Task: estimate the r2SCAN+rVV10 result for Dy3 Ga2 Ni6 (Im-3m).
Answer: mean atomic volume 15.3 Å3/atom

Q: What does r2SCAN+rVV10 give for Ag1 In1 S1 Se1 (I212121)?
A: The mean atomic volume is 25.8 Å3/atom.

Q: What does r2SCAN give for Pb2Cd6Se4TeS3 (Fmm2)?
A: The mean atomic volume is 30.8 Å3/atom.

Task: estimate the r2SCAN result for Ag1 Mg4 Pd2 Rh1 (R-3m).
Answer: mean atomic volume 15.9 Å3/atom

Task: estimate the r2SCAN+rVV10 result for Pd2 Se4 Ta1 (C2/m).
Answer: mean atomic volume 21.1 Å3/atom

Task: estimate the PBEsol result for Al2 Lu1 Ni1 (Cmcm).
Answer: mean atomic volume 16.5 Å3/atom

Q: What does r2SCAN+rVV10 give for Mn2 Sc1 Zn4 (I4/mmm) (remark: not the ground state)?
A: The mean atomic volume is 15.3 Å3/atom.

Q: What does LDA give for Cr1 Ni8 Re1 (P4/m)?
A: The mean atomic volume is 10.5 Å3/atom.

Q: What does r2SCAN+U give for O5 P1 W1 (C2/c)?
A: The mean atomic volume is 12.3 Å3/atom.
When O5 P1 W1 (Pna21) is measured, the volume is 13.67 Å³/atom (diffraction).

Q: What does r2SCAN+U give for Sr3Mn2WO9 (P-3m1)?
A: The mean atomic volume is 12.3 Å3/atom.

Task: estimate the BEEF-vdW result for Ni2MnIn (Fm-3m).
Answer: mean atomic volume 14.3 Å3/atom
In the lab, it shows a volume of 13.96 Å³/atom (diffraction).

Q: What does r2SCAN give for In3 La8 Rh1 (P63mc)?
A: The mean atomic volume is 31.8 Å3/atom.

Q: What does rev-vdW-DF2 give for antimony sulfoiodide (P3m1)?
A: The mean atomic volume is 30.8 Å3/atom.
In experiments on SbSI (Pnma), the volume is 29.73 Å³/atom (diffraction).

Q: What does r2SCAN give for Mn1 N3 Sr2 (P-1)?
A: The mean atomic volume is 15.4 Å3/atom.

Task: estimate the r2SCAN+rVV10 result for K2 Se6 Sn1 U2 (C2/m).
Answer: mean atomic volume 31.9 Å3/atom

Task: estimate the rMS-RPBEl result for S3 Se2 Zn5 (I-4m2).
Answer: mean atomic volume 21.4 Å3/atom

Task: estimate the r2SCAN result for Cr7 N1 (C2/m).
Answer: mean atomic volume 12.1 Å3/atom

Q: What does HSEsol give for Ag2 Al1 Ga1 S4 (I-4)?
A: The mean atomic volume is 20.8 Å3/atom.

Q: What does EAM (force field) give for Co1 Cu3 Pt2 (Pmmm) (under biaxial strain of +0.5% in the (001) plane)?
A: The mean atomic volume is 12.4 Å3/atom.

Task: estimate the HSE06 result for gamma-Ge3N4 (Fd-3m) (-1% uniaxial strain along [001]).
Answer: mean atomic volume 9.8 Å3/atom

Q: What does PBEsol give for bismuth oxyselenide (I4/mmm)?
A: The mean atomic volume is 18.2 Å3/atom.
As measured, Bi2O2Se (I4/mmm) has a volume of 18.49 Å³/atom (diffraction).

Q: What does r2SCAN+rVV10 give for Cs1 Gd2 Li1 S4 (Cmcm)?
A: The mean atomic volume is 25.1 Å3/atom.

Task: estimate the r2SCAN result for Al1 Te4 Y5 (C2/m).
Answer: mean atomic volume 29.3 Å3/atom

Q: What does r2SCAN give for Ga3 Mo1 O8 Zn2 (P4322)?
A: The mean atomic volume is 10.6 Å3/atom.

Q: What does r2SCAN give for Rh3Pb2S2 (R-3m)?
A: The mean atomic volume is 19.0 Å3/atom.

Task: estimate the AM05 result for magnesium sulfide (R3m).
Answer: mean atomic volume 22.8 Å3/atom
In experiments on MgS (Fm-3m), the volume is 17.61 Å³/atom (diffraction).

Task: estimate the r2SCAN+rVV10 result for La3 Ni1 Pd1 (C2/m).
Answer: mean atomic volume 26.6 Å3/atom

Q: What does r2SCAN+rVV10 give for LuBr2Cl (C2)?
A: The mean atomic volume is 31.4 Å3/atom.

Q: What does LDA give for Ga1 In1 Sb2 (Pmc21)?
A: The mean atomic volume is 30.6 Å3/atom.

Q: What does r2SCAN give for In1 S12 V9 (R-3)?
A: The mean atomic volume is 17.7 Å3/atom.

Task: estimate the BEEF-vdW result for L12 PtCu3.
Answer: mean atomic volume 13.3 Å3/atom

Task: estimate the r2SCAN result for Sc2FeRu4RhB2 (P4/mbm).
Answer: mean atomic volume 12.9 Å3/atom